DFT results

a learned potential, on a structure that the potential relaxed and DFT didn't gives Ba₄AgSbTe₂ [No. 139] a volume of the MLFF-optimized structure without DFT optimization of 42.19 Å³/atom, a formation energy from a machine-learning potential on its own relaxed structure without DFT relaxation of -1.378 eV per atom and a ΔE_MLIP vs. competing phases (MLIP-relaxed, not DFT-relaxed) of 116 meV per atom.
a learned potential, on a structure that the potential relaxed and DFT didn't gives LiClO4 [P4/nmm] a volume of the MLFF-optimized structure without DFT optimization of 15.23 Å³/atom, a formation energy from a machine-learning potential on its own relaxed structure without DFT relaxation of -0.618 eV per atom and a ΔE_MLIP vs. competing phases (MLIP-relaxed, not DFT-relaxed) of 133 meV per atom. Measurements on LiClO4 (Pnma) find a volume of 12.05 Å³/atom (diffraction) and a formation enthalpy of -380.7 kJ/mol (298 K).
a learned potential, on a structure that the potential relaxed and DFT didn't gives SrLaSbS4 [Pnma] a volume of the MLFF-optimized structure without DFT optimization of 24.64 Å³/atom, a formation energy from a machine-learning potential on its own relaxed structure without DFT relaxation of -1.723 eV per atom and a ΔE_MLIP vs. competing phases (MLIP-relaxed, not DFT-relaxed) of 20 meV per atom.
a learned potential, on a structure that the potential relaxed and DFT didn't gives molybdenum mononitride (MoN) [No. 221] a volume of the MLFF-optimized structure without DFT optimization of 11.32 Å³/atom, a formation energy from a machine-learning potential on its own relaxed structure without DFT relaxation of -0.311 eV per atom and a ΔE_MLIP vs. competing phases (MLIP-relaxed, not DFT-relaxed) of 136 meV per atom. In the lab, MoN (P63mc) shows a volume of 10.01 Å³/atom (diffraction). In the lab, MoN (phase not stated) shows a formation enthalpy of -70 kJ/mol.
a learned potential, on a structure that the potential relaxed and DFT didn't predicts that HfPtZn [No. 63] has a volume of the MLFF-optimized structure without DFT optimization of 16.95 Å³/atom, a formation energy from a machine-learning potential on its own relaxed structure without DFT relaxation of -0.873 eV per atom and a ΔE_MLIP vs. competing phases (MLIP-relaxed, not DFT-relaxed) of -67 meV per atom.